DFT results

| compound | symmetry | functional | remark | result | measured |
|---|---|---|---|---|---|
| ε-silver vanadium oxide | - | DFT-HSE06 | - | calculated minimum direct band gap 2.11 eV; calculated E_gap with SO coupling 1.86 eV | Ag2V4O11 (C2/m): band gap = 2.1 eV (nanostructure, UV-vis absorption) |
| KV2O4(IO3)3 | Ima2 | r2SCANh | - | calculated minimum direct band gap 2.64 eV | - |
| CeNdGeCl2 | P3m1 | DFT-HSE06 | 4f levels left out | calculated minimum direct band gap 0.57 eV | - |
| tetragonal platinum monosulfide | - | r2SCAN+rVV10 | - | calculated minimum direct band gap 0.81 eV | band gap = 0.64 eV (thermal gap) |